Compound & Symmetry & System & experimental value & Theory & Remark & Result \\
\hline
Pd$_{5}$Te$_{7}$ & #12 & - & - & r²SCAN & - & permittivity at 633 nm (ε1) -14; permittivity at 633 nm (ε2) 19 \\
LaPdAl$_{4}$ & #63 & - & - & r²SCAN & - & absorption of a small sphere in water (400 to 700 nm) 14 μm²/μm³; absorption of a small sphere in water (700 to 1350 nm) 4.5 μm²/μm³ \\
ordered Zr$_{0.75}$Ti$_{0.25}$Sb & #146 & - & - & r²SCAN & - & electrons per atom (filled shells, Sb 5p) 3.5; band centre from the Fermi level (filled shells, Sb 5p) -3.30 eV \\
lutetium oxyiodide & #129 & - & - & r²SCAN+rVV10 & - & elastic constant (C11) 150 GPa; elastic constant (C12) 32.1 GPa; elastic constant (C13) 12.1 GPa; elastic constant (C33) 34.7 GPa; elastic constant (C44) 12.3 GPa; elastic constant (C66) 47.4 GPa \\
Pd$_{2}$Ni$_{13}$ & #2 & - & - & r²SCAN & - & magnetic moment 0.71 μB/atom \\
TiPdP & #62 & - & - & r²SCAN & - & mean field temperature 235 K; Curie Weiss temperature 235 K; magnon bandwidth 270 meV \\
cubic lithium iodide & - & - & a = 6.012 Å (300 K) & vdW-DF2 & - & lattice constant a 6.158 Å \\
LaPdAgGe2 & I-4m2 & - & - & r²SCAN & metallic, and in good metals electrons carry most of the heat & bulk over shear modulus 2.24; longitudinal sound speed 4.44 km/s; transverse sound speed 2.35 km/s; mean sound speed 2.63 km/s; Debye temperature 287 K; minimum lattice thermal conductivity 0.69 W/(m K) \\
CoPtP & #62 & (011) face, ISPIN = 1 & - & r²SCAN & - & work function 4.88 eV \\
RbKMgH$_{4}$ & #107 & P = 5 GPa & - & PET-OMAD-S (machine-learned potential) & - & volume 13.7 Å³/atom \\
MnFeSi$_{2}$ & #4 & (10-1) face & - & r²SCAN & - & work function 4.87 eV \\
Pt$_{3}$Cu$_{2}$Au & #164 & - & - & r²SCAN & - & bulk modulus 213 GPa \\
BaPdO$_{3}$ & #12 & - & - & r²SCAN & - & hole mass (at 8° from c) 1.9 m_e; hole mass (at 8° from the normal to the bc plane) 4.1 m_e; hole mass (along b) 7.4 m_e \\
C$_{4}$H$_{4}$N$_{6}$S$_{4}$Zn & #19 & - & - & r²SCAN+rVV10 & - & nearest neighbours (N–H) 1.01 Å; nearest neighbours (C–N) 1.30 Å; nearest neighbours (C–S) 1.73 Å; nearest neighbours (Zn–N) 2.00 Å \\
BaRh$_{2}$Ga$_{5}$ & #71 & - & - & r²SCAN & - & shear modulus 33.6 GPa; Young's modulus 80.8 GPa; Poisson ratio 0.20; density 7.26 g/cm³; hydrostatic bulk modulus 41.6 GPa; universal anisotropy index 0.52 \\
LaRuSi2 & P21/m & (010) surface, 4.1 Å film & - & rev-vdW-DF2 & doubtful & density of states within about 0.2 eV of the Fermi level 0.608 states/eV per atom \\
Pb$_{4}$TiO$_{6}$ & #9 & p-type carriers & - & r²SCAN with spin–orbit coupling & - & Seebeck coefficient at 300 K (doping 1e+18 per cm³) 675 μV/K; Seebeck coefficient at 300 K (doping 1e+19 per cm³) 477 μV/K; Seebeck coefficient at 300 K (doping 1e+20 per cm³) 281 μV/K; Seebeck coefficient at 300 K (doping 1e+21 per cm³) 92 μV/K \\
Ba8Ga2Sn & C2/m & - & - & r²SCAN & - & plasma frequency 1.09 eV; rms Fermi velocity 2.15 ×10⁵ m/s; resistivity times mean free path 97.3 ×10⁻¹⁶ Ω m²; lowest plasma frequency 1.01 eV; highest plasma frequency 1.15 eV; resistivity times mean free path along best axis 86.4 ×10⁻¹⁶ Ω m² \\
CaCoSi2O6 & C2/c & - & - & r²SCAN+U & - & hole mass (along c) 6.3 m_e; hole mass (along b) 19 m_e \\
EuGa$_{2}$Si$_{2}$O$_{8}$ & #147 & - & - & r²SCAN & - & rms displacement at 298 K (Eu, c) 0.087 Å; rms displacement at 298 K (Eu, perpendicular to c) 0.102 Å; rms displacement at 298 K (Ga, c) 0.079 Å; rms displacement at 298 K (Ga, perpendicular to c) 0.076 Å; rms displacement at 298 K (Si, c) 0.079 Å; rms displacement at 298 K (Si, perpendicular to c) 0.072 Å \\
Ta$_{2}$W$_{2}$Ti & #107 & - & - & GGA-PBEsol & - & formation energy -0.02 eV/atom \\
Cu2Al2Si3P4Se4 & P-4 & - & - & HSE & - & volume 20.5 Å³/atom \\
ordered PdAl$_{0.5}$Ga$_{0.5}$ & #123 & - & - & PET-OMat-S (machine-learned potential) & - & shear modulus (Hill average) 38.14 GPa; Young's modulus (Hill average) 104.8 GPa; elastic constant C11 204.5 GPa; elastic constant C12 85.25 GPa; elastic constant C13 125.6 GPa; elastic constant C33 165.7 GPa \\
TaNbV2Ni2 & Amm2 & - & - & r²SCAN & - & electrons per atom (filled shells, Ta 5d) 4.1; band centre from the Fermi level (filled shells, Ta 5d) -2.21 eV; electrons per atom (filled shells, Nb 4d) 4.4; band centre from the Fermi level (filled shells, Nb 4d) -2.05 eV; electrons per atom (filled shells, V 3d) 4.0; band centre from the Fermi level (filled shells, V 3d) -1.81 eV \\